Calculated properties

gadolinium oxyfluoride (GdOF) (No. 166) / r2SCAN / phonon entropy at 50 K 4.5 J/(mol K) / phonon entropy at 100 K 18.3 J/(mol K) / phonon entropy at 200 K 47.4 J/(mol K) / phonon entropy at 298 K 70.8 J/(mol K) / phonon entropy at 600 K 118.5 J/(mol K) / phonon entropy at 1000 K 155.7 J/(mol K)
Cs$_3$Ag$_2$MnCl$_8$ (No. 164) / r²SCAN+U+rVV10 / energy above the convex hull 85 meV per atom / D(E$_F$) 0.16 per eV per atom / Sommerfeld constant without mass enhancement 5.2 mJ/(mol K²) / theoretical density 3.71 g/cm^3
Zr$_2$Ru$_6$B (No. 225) / r2SCAN / energy above the convex hull 66 meV per atom / E$_{coh}$ 6.54 eV/atom / D(E$_F$) 0.98 per eV per atom / Sommerfeld constant without mass enhancement 20.70 mJ/(mol K²) / theoretical density 10.28 g/cm^3
C$_{58}$Si$_{42}$ glass (mass density 2.582 g cm⁻³) / r²SCAN+rVV10 (remark: a learned potential made the glass) / vibrational entropy S$_{vib}$ at 300 K 1.25 k_B per atom / ZPVE 105 meV per atom
TaNb2Si2 (P4/mbm), -0.8% biaxial strain in the (110) plane / PBEsol+DMFT / linear specific heat coefficient γ 8.210 mJ/(mol K²)
Li7Sn2 (Cmmm) / r2SCAN / energy above the convex hull 3 meV per atom / E$_{coh}$ 2.36 eV/atom / D(E$_F$) 0.14 per eV per atom / Sommerfeld constant without mass enhancement 2.97 mJ/(mol K²) / theoretical density 2.98 g/cm^3 / energy of formation including the spin-orbit interaction -0.411 eV/atom; vs observed: density = 2.99 g/cm³ (Ge2Li7 type), formation enthalpy = -366.3 kJ/mol (powder, 298 K)
HfZrAg$_3$ (No. 129) / r2SCAN / energy above the convex hull 19 meV per atom / E$_{coh}$ 4.21 eV/atom / D(E$_F$) 0.29 per eV per atom / Sommerfeld constant without mass enhancement 3.40 mJ/(mol K²) / theoretical density 10.34 g/cm^3 / energy of formation including the spin-orbit interaction -0.077 eV/atom
Na$_3$Cd$_2$PdO$_6$ (No. 12) / r2SCAN / energy above the convex hull 22 meV per atom / E$_{coh}$ 3.43 eV/atom / D(E$_F$) 0.55 per eV per atom / Sommerfeld constant without mass enhancement 15.7 mJ/(mol K²) / theoretical density 5.64 g/cm^3